Within r2SCAN meta-GGA, Ba2ScSbO6 (#225) is found to have a ρ of 6.42 g cm⁻³, an energy relative to the most stable decomposition products of -126 meV atom⁻¹ and an atomisation energy per atom of 5.72 eV/atom. Measurements on Ba2ScSbO6 (tetragonal) find a density of 6.54 g/cm³.
Mg3V2O8 (Cmce) (temperature: 600) was studied in Boltzmann equation in r2SCAN, where its directionally averaged lattice contribution to the thermal conductivity at 600 K (DFT, r2SCAN) equals 4.7 W/m-K, its κ_lat along the lowest-conductivity axis (T = 600 K, BTE, r²SCAN) equals 4.26 W/m-K, its κph anisotropy ratio (max/min, 600 K, r2SCAN-BTE) equals 1.22, its average phonon linewidth-to-frequency ratio at 600 K from the Boltzmann transport equation with r2SCAN equals 3.4 % and its relative coherence contribution to the lattice thermal conductivity at 600 K (BTE, r2SCAN) equals 18 %.
Within r2SCAN meta-GGA, platinum mercury silicide (PtHgSi) (#216) is found to have a ρ of 12.02 g cm⁻³, an average nearest-neighbor distance ⟨dNN⟩ of 2.669 Å, a lattice constant a of 6.164 Å and a mean bond length between the Hg site and its 4 nearest neighbours of 2.669 Å.
CsSi2O3N (Imma) was studied in r2SCAN+rVV10, where its K0 equals 88 GPa.
Within PET-OMat-S+D3(BJ) (machine-learned potential), a sheet of MgCl2 (two layers, parallel, Cl over Cl) is found to have a bilayer binding energy of 0.133 J/m².
Within r2SCAN+U, potassium cobalt oxide (KCoO2) (#129) is found to have a maximum local moment m_max of 2.68 Bohr magnetons, a magnetization of 0.00 T and an energy of the lowest non-ferromagnetic order relative to the ferromagnetic state of -125 meV per magnetic atom.
Within r2SCAN+rVV10, lithium zinc arsenide (Li4ZnAs2) (#160) is found to have a static εr of 18.0.
Within DFT-LDA, the intermetallic MnGaSn(100) surface (#129) (10.1 Å thin film) is found to have an E_surf of 1.31 J/m².
Within PET-MAD-S 1.6 (machine-learned potential), strontium zinc nitride (Sr2ZnN2) (#139) is found to have a volume per atom of 18.9 A^3/atom. In the lab, Sr2ZnN2 (I4/mmm) shows a volume of 19.24 Å³/atom (diffraction).
RbC2H (#129) was studied in r2SCAN+rVV10, where its formation enthalpy equals 0.27 eV/atom.
An isolated sheet of InPN2 (#156) (2-layer) was studied in PBE+D3(BJ) (remark: doubtful), where its energy of cleavage equals 0.38 J/m².
hafnium niobium nitride (HfNbN) (#156) was studied in DFT (PBEsol), where its lowest zone-center optical phonon frequency (negative if imaginary) equals 128.3 cm^-1, its basal-plane resistivity due to electron-phonon scattering at 300 K equals 39.07 μΩ-cm, its phonon-limited electrical resistivity ρc at 300 K equals 26.28 μΩ-cm, its λ equals 0.217 and its average distance an electron travels between collisions at 300 K equals 10.19 nm.
intermetallic KTbTl4Pb2 (#139) was studied in r2SCAN meta-GGA, where its formation enthalpy equals -0.20 eV/atom.
LaLuO2Br2 (Pmma) was studied in r2SCAN meta-GGA, where its ρ equals 6.40 g cm⁻³, its energy relative to the most stable decomposition products equals 33 meV atom⁻¹ and its atomisation energy per atom equals 5.96 eV/atom.
barium strontium iridium hydride (BaSrIrH5) (#44) was studied in r2SCAN meta-GGA, where its formation enthalpy equals -0.67 eV/atom.
Within r2SCAN meta-GGA, sodium chromium molybdenum sulfide (Na2CrMoS4) (#166) is found to have a ρ of 3.58 g cm⁻³ and an atomisation energy per atom of 3.99 eV/atom.
samarium molybdenum oxide (SmMoO3) (#62) was studied in r2SCAN+U (remark: 4f moments left out), where its total magnetic moment per atom equals 0.00 μB per atom.
Mg3ScO3N (#123) was studied in a calculation of effective masses (r2SCAN on HSE06's structure, without spin-orbit coupling), where its energy separation to the next band at the valence band maximum equals 0.00 eV, its smallest splitting between the lowest and next conduction bands near the conduction band minimum equals 1.92 eV, its smallest separation ΔE_min to the next band for near-edge hole states equals 0.00 eV and its average effective mass of the heavier carrier (r2SCAN) equals 0.37 m₀.
Within r2SCAN+rVV10, InNbS2 (P-6m2) is found to have a ρ of 5.53 g cm⁻³, an energy relative to the most stable decomposition products of -34 meV atom⁻¹, an atomisation energy per atom of 4.95 eV/atom and a DOS at EF of 0.35 per eV per atom.
KNaB2O4 (#148) was studied in r2SCAN, of the electrons alone, at long wavelengths, where its index of refraction equals 1.530 and its refractive index anisotropy (Δn) equals 0.101.
Within r2SCAN meta-GGA, thallium scandium fluoride (Tl3ScF6) (#148) is found to have a formation enthalpy of -2.87 eV/atom.
Within r2SCAN+rVV10, MnCN2 (R-3m) is found to have a total magnetic moment per atom of 0.00 μB per atom.
Within DFT (PBEsol), palladium (Pd) (#225) (sheared by +2.25% between the [110] and [001] axes) is found to have a λ of 0.351 and an average distance an electron travels between collisions at 300 K of 7.593 nm.
LiMg2AlTe4 (I-4) (carriers: holes) was studied in PBEsol, with the gap widened to HSE06's, where its ion-clamped dielectric constant (Eg increased to the HSE06 value) equals 5.3 and its static dielectric constant with the band gap corrected to the HSE06 value equals 7.6.
Within DFT-LDA, gallium aluminum nitride (Ga2AlN3) (#156) is found to have a hole effective mass (harmonic mean over directions) of 0.474 m₀.
Within DFT (PBE), intermetallic MgFeCo2 (#225) is found to have a formation enthalpy of 0.07 eV/atom.
Within DFT (PBE), iron tin selenide (FeSnSe2) (#129) is found to have a volume per atom of 26.3 A^3/atom.
rock-salt scandium monoantimonide (at a pressure of 3 GPa) was studied in r2SCAN meta-GGA, where its λ equals 0.094 and its average distance an electron travels between collisions at 300 K equals 32.81 nm.
Within HSEsol, the (111) surface of K2S (Fm-3m) (8.6 Å film) is found to have a calculated direct gap Eg,dir of 2.977 eV.
hafnium tantalum selenide (Hf2Ta3Se2) (#139) was studied in vdW-DF3-opt2, where its ρ equals 12.91 g cm⁻³, its energy relative to the most stable decomposition products equals 60 meV atom⁻¹ and its DOS at EF equals 0.66 per eV per atom.
Within r2SCAN meta-GGA, sodium rhodium arsenide (NaRh2As2) (#139) is found to have a formation enthalpy of -0.62 eV/atom.
Within AM05, silver bismuth oxide (AgBiO2) (#12) is found to have a hole effective mass (harmonic mean over directions) of 1.431 m₀.